First-principles data

At the r²SCAN with HSE06 band edges level, Cd on a GaN(10-10) substrate (remark: this method failed its lab check) shows an electron barrier height of 1.02 eV and a hole barrier height of 2.14 eV.

At the r2SCAN level, Hf2Co2Pt2ZnAl (P-4m2) shows a Hf 5d orbital occupancy per atom of 3.3, a centre of gravity of the occupied Hf 5d states with respect to the Fermi energy of -3.23 eV, a Co 3d orbital occupancy per atom of 7.8, a centre of gravity of the occupied Co 3d states with respect to the Fermi energy of -2.40 eV, a Pt 5d orbital occupancy per atom of 8.9 and a centre of gravity of the occupied Pt 5d states with respect to the Fermi energy of -4.48 eV.

At the HSE06 level, a F-for-O substitution neighboring a Zr-for-In substitution in bixbyite In$_{2}$O$_{3}$ (Ia-3) shows a net magnetic moment of the defect with charge +2 of 0 Bohr magnetons.

At the r²SCAN+rVV10 level, Pt(111) bonded to HfO$_{2}$(111) (baddeleyite structure) shows an interlayer distance at the interface of 1.84 Å.

According to PET-OMat-S (machine-learned potential), Zr$_{2}$Ti$_{2}$GeSi (P4mm) (+1% (001) biaxial strain) has a lowest Γ-point phonon frequency excluding acoustic modes (imaginary reported as negative) of 122.8 cm^-1.

According to r²SCAN+rVV10, tetragonal LaSF(001) on top of orthorhombic Zn$_{2}$SnO$_{4}$(010) [spinel (110)] has a work of separation per unit area of 1.14 J/m^2, a closest atomic contact across the interface of 2.21 Å and a dipole potential step across the interface of 0.62 eV.

At the r2SCAN level, NaLuCr$_{2}$O$_{8}$ (I-4m2) shows a splitting of the top two valence bands of 0.07 eV.

At the HSE06 level, half-Heusler TaFeSb shows a theoretical E$_{g}$^dir of 2.42 eV, a bandgap calculated with spin–orbit coupling (SOC) of 1.57 eV and a theoretical smallest direct gap including spin–orbit coupling (SOC) of 2.38 eV. In the lab, it shows a band gap of 0.53 eV (room-temperature FTIR reflectance).

At the r2SCAN level, Cd 3d core-level photoemission in Hg$_{3}$CdS$_{4}$ (I-42m) (reference: cadmium, in space group 194) shows a binding energy with respect to the top of the valence band of 404.19 eV, a core-level shift (CLS) of -1.01 eV, a core-level shift excluding final-state screening of -1.92 eV and a core-hole screening contribution to the binding energy shift of 0.91 eV.

At the r²SCAN+rVV10 level, FrLiTe (P4/nmm) shows a principal EFG component V$_{zz}$ at the Te site of 0.145 ×10²¹ V/m² and a Te quadrupolar asymmetry parameter η$_{Q}$ of 0.00.

At the r²SCAN+rVV10 level, ScPSe$_{2}$S$_{2}$ (P-1) shows a hole DOS effective mass of 2.9 m_0, a N$_{v}$ at 300 K of 1.2e+20 per cm³ and a splitting of the top two valence bands of 0.33 eV.

At the r2SCAN level, CaMg$_{2}$Ag$_{2}$Sn$_{2}$ (R-3m) shows a principal EFG component V$_{zz}$ at the Ca site of 0.13 ×10²¹ V/m², a Ca quadrupolar asymmetry parameter η$_{Q}$ of 0.00, a modulus of the calcium nuclear quadrupole coupling e²Qq/h of 0.124 MHz, a highest NQR transition frequency for Ca of 0.027 MHz, a principal EFG component V$_{zz}$ at the Mg site of 0.33 ×10²¹ V/m² and a Mg quadrupolar asymmetry parameter η$_{Q}$ of 0.00.

According to r2SCAN, purple plague (AuAl$_{2}$) (-0.5% (111) biaxial strain) has a lowest Γ-point phonon frequency excluding acoustic modes (imaginary reported as negative) of 231.4 cm^-1.

At the r2SCAN level, NaBa$_{2}$Al$_{2}$H$_{11}$ (I4/mmm) shows a V/N of 13.9 Å³ per atom.

At the r²SCAN+rVV10 shifted to the HSE06 gap level, K$_{2}$RuONBr$_{5}$ (Pnma) shows a direct absorption onset at α = 1 μm⁻¹ of 3.38 eV, a theoretical absorption threshold measured from the band-gap energy of 0.27 eV, a direct absorption onset at α = 10 μm⁻¹ of 3.82 eV, an α at 589 nm (direct transitions only) of 0.00 per μm and a theoretical maximum power conversion efficiency of a 0.5 μm thick solar cell from direct absorption of 1.7 %.

At the PBEsol level, MgHgS$_{2}$ (P3m1) (+0.75% uniaxial strain parallel to [1-100]) (remark: without LO-TO splitting) shows a highest-frequency Γ mode without LO–TO splitting of 350 cm^-1.

According to r2SCAN, a CuZr/a-ZrO$_{2}$ gate stack (remark: a learned potential made the glass) has a Φ$_{m}$ of the separated electrode of 3.50 eV and an unrelaxed work of separation of 3.59 J/m^2.

At the r²SCAN+rVV10 level, C$_{7}$H$_{4}$O$_{3}$S (P2$_{1}$/c) shows a S 3p orbital occupancy per atom of 3.8 and a VBM-referenced center of mass of the occupied S 3p partial DOS of -4.04 eV.

According to PET-OMat-S (machine-learned potential), Cr$_{4}$Sn (I4/m) has a lowest Γ-point phonon frequency excluding acoustic modes (imaginary reported as negative) of 155.4 cm^-1.

According to HSE06 + spin-orbit coupling, electrons in AlN (R3m) has a Seebeck coefficient at 600 K and a carrier concentration of 1e+18 cm⁻³ of -579 μV K⁻¹, a Seebeck coefficient at 600 K and a carrier concentration of 1e+19 cm⁻³ of -382 μV K⁻¹, a Seebeck coefficient at 600 K and a carrier concentration of 1e+20 cm⁻³ of -193 μV K⁻¹ and a Seebeck coefficient at 600 K and a carrier concentration of 1e+21 cm⁻³ of -54 μV K⁻¹.

According to r²SCAN+U, Sr$_{2}$ZnNi$_{2}$(PO$_{4}$)$_{4}$ (P1) has an elastic stiffness constant C$_{45}$ of -3.7 GPa, an elastic stiffness constant C$_{46}$ of 4.2 GPa and an elastic stiffness constant C$_{56}$ of 5.5 GPa.

According to r2SCAN, SrLa7 (Fm-3m) has a wavelength of the reflectance dip of 630 nm and a reflectance R(λ$_{dip}$) of 67 %.

According to CHGNet 0.3.0 (machine-learned potential), Hf$_{3}$ZrTi$_{2}$Au$_{3}$Cu$_{3}$ (Cmm2) (-1.2% uniaxial strain parallel to [001]) (remark: without LO-TO splitting) has a highest-frequency Γ mode without LO–TO splitting of 185 cm^-1.

According to PBEsol, Cs$_{2}$SrF$_{4}$ (I4/mmm) (-0.5% (001) biaxial strain) has a V/N of 23.3 Å³ per atom.